CN in P-6m2; MS-PBEl; atomic volume 6.1 Å³/atom
PbHoInBr6 in P-31c; r2SCAN+rVV10; In 5p orbital occupancy per atom 0.8; Br 4p orbital occupancy per atom 5.4; DOS-weighted average of E − E_VBM over occupied Br 4p states -2.40 eV
Ga2AlAs3 in C2221; PET-OMat-S (machine-learned potential); θD from elastic constants 337.7 K
RbCo2O4 in Pmmn; r2SCAN+U; hull distance 0.0 meV per atom; ρ 4.89 g/cm³
Rb4LiCd3F12 in Im-3m; r²SCAN; Cd quadrupolar asymmetry parameter ηQ 0.00
PdNiGe in P4/nmm; BEEF-vdW; D(E) averaged from about 0.2 eV below to about 0.2 eV above EF 0.189 states/eV per atom
Mg2SiSe4 in I-42m; r2SCAN+rVV10; specific heat at constant volume at 298 K 0.401 J/g·K
CoNi3 in Pmm2; r²SCAN (remark: metallic, and in good metals electrons carry most of the heat); B/G 2.59; P-wave velocity VP 6.05 km/s; sound velocity vT (shear mode) 3.05 km/s; average elastic wave velocity vm 3.42 km/s; Debye characteristic temperature 464 K; theoretical minimum κL 1.4 W/m·K
Cu3Cr8SnS16 in R3m; r²SCAN (remark: metallic, and in good metals electrons carry most of the heat); B/G 2.41; P-wave velocity VP 5.92 km/s; sound velocity vT (shear mode) 3.06 km/s; average elastic wave velocity vm 3.43 km/s; Debye characteristic temperature 391 K; theoretical minimum κL 0.98 W/m·K
Sc2GaAlC in P4/mmm; r²SCAN; average volume of scandium atoms by Bader partitioning 11.1 Å^3; average volume of gallium atoms by Bader partitioning 29.6 Å^3; average volume of aluminum atoms by Bader partitioning 9.9 Å^3; average volume of carbon atoms by Bader partitioning 18.4 Å^3
TiGeTe4 in Cmc2_1; r2SCAN+D4; K0 27 GPa
UGa3 in Pm-3m; r²SCAN; real part of the dielectric function at 633 nm 6.1; imaginary part of the relative permittivity at 633 nm 31
VB3 in Amm2; r²SCAN; average imaginary part of the interband relative permittivity (800–2500 nm) 47
ordered CaHf0.5Zr0.5Sb2 in P2/m; HSE06; D(E) averaged from about 0.4 eV below to about 0.4 eV above EF 0.161 states/eV per atom
CrAu4 in I4/m, FM configuration; LDA (VWN); D(E) averaged from about 0.4 eV below to about 0.4 eV above EF 0.645 states/eV per atom; DOS spin polarization near EF 49.85 %; largest local magnetic moment (spin contribution) 3.346 μB; vs expt.: CrAu4 (Au4X structure, I4/m): ordered moment = 3.2 μB (for Cr, literature magnetic measurement)
C40 VSi2; r²SCAN (remark: the magnetic order is undecided); maximum local magnetic moment 0.18 μB; magnetic polarization J 0.06 T; magnitude of the spin polarisation of the Fermi-level density of states 16 %; energy of the lowest non-ferromagnetic order relative to the ferromagnetic state 1 meV per magnetic atom
2H-BaNiO3 in P63/mmc, +2% biaxial strain in the (11-20) plane; LDA; hole effective mass (harmonic mean over directions) 2.127 m_0
LaTiAsO2 in Cmcm; r2SCAN+SOC (remark: The undoped crystal's own electrons and holes change the coefficient by 10 μV/K or more up to 10¹⁹ per cm³ at 300 K, up to 10²⁰ at 600 K and up to 10²⁰ at 900 K, and the second set's often at heavier doping and lower temperature too. Those values, of which some even have their sign reversed, hang on the overlap, and on giving electrons and holes the same relaxation time. r2SCAN can close a real gap. HSE06 gives these bands a gap of 0.04 eV); intrinsic electrical conductivity divided by the relaxation time at 300 K 6.5 ×10¹⁸ per Ω m s; intrinsic electrical conductivity divided by the relaxation time at 600 K 11 ×10¹⁸ per Ω m s; intrinsic electrical conductivity divided by the relaxation time at 900 K 16 ×10¹⁸ per Ω m s
Sr4In3Si in Pmm2; r²SCAN; plasma energy ħω_p 1.53 eV; r.m.s. Fermi speed 3.35 ×10⁵ m/s; ρ0λ product 79.8 ×10⁻¹⁶ Ω m²; ħω_p,min 0.50 eV; highest plasma frequency ωp in any direction 1.93 eV; product of bulk resistivity and mean free path (ρ0λ) along the optimal axis 50.9 ×10⁻¹⁶ Ω m²
Ca2TiWO6 in P2_1/c; r2SCAN+U; ρ 5.83 g/cm³; decomposition energy (negative if stable) 51 meV per atom
CaV0.25Sc1.75O4 in P2_1/c, statistically disordered mixed crystal; r2SCAN+U; site-averaged size of the atomic-sphere spin moment on vanadium 1.53 μB
Ca8PtAg2 in Cm; r²SCAN; ρλ along the worst axis 34.6 ×10⁻¹⁶ Ω m²
TiWVC3 in P3m1; HSE06; E_form -0.48 eV/atom
C19H20O in Cmc2_1; r2SCAN+rVV10; C 2p orbital occupancy per atom 2.9; DOS-weighted average of E − E_VBM over occupied C 2p states -4.40 eV; H 1s orbital occupancy per atom 0.7; DOS-weighted average of E − E_VBM over occupied H 1s states -4.83 eV; O 2p orbital occupancy per atom 4.6; DOS-weighted average of E − E_VBM over occupied O 2p states -3.48 eV
MgZn2S3 in Imm2, (010) face, ZnS-terminated, with MgS beneath; r²SCAN; specific surface energy 0.54 J/m²
BaSrAg in C2/m; r²SCAN; stiffness matrix element C44 10.1 GPa; stiffness matrix element C55 8.2 GPa; stiffness matrix element C66 8.5 GPa; stiffness matrix element C15 -0.5 GPa; stiffness matrix element C25 1.2 GPa; stiffness matrix element C35 4.3 GPa
ZnPdF6 in R-3, Zn vacancy, in the growth that favours it most; r2SCAN with HSE06 band edges; E_form at the VBM (q = -2) 6.88 eV
Rh4BeSi2 in P4/mmm; r²SCAN; mean net atomic charge of Rh from Bader analysis -0.91 e; mean net atomic charge of Be from Bader analysis 1.59 e; mean net atomic charge of Si from Bader analysis 1.04 e
Ca3Cd2Cu2As4 in P-3m1; HSE06; atomic volume 21.9 Å³/atom
ordered Mg0.25Hg0.5Zn0.25Te in P-4m2, same cell size and shape as CdHg2ZnTe4; MS-B86bl; computed Eg^dir 0.437 eV
AgBiW2O8 in C2/m, neutral oxygen vacancy (site 2 of 5), simulation box of 24 atoms; PBEsol; computed widest gap in the density of states around EF 1.192 eV; computed occupied-unoccupied gap 1.192 eV
Na2CeNiF8 in P-1; HSE06; computed band gap 3.00 eV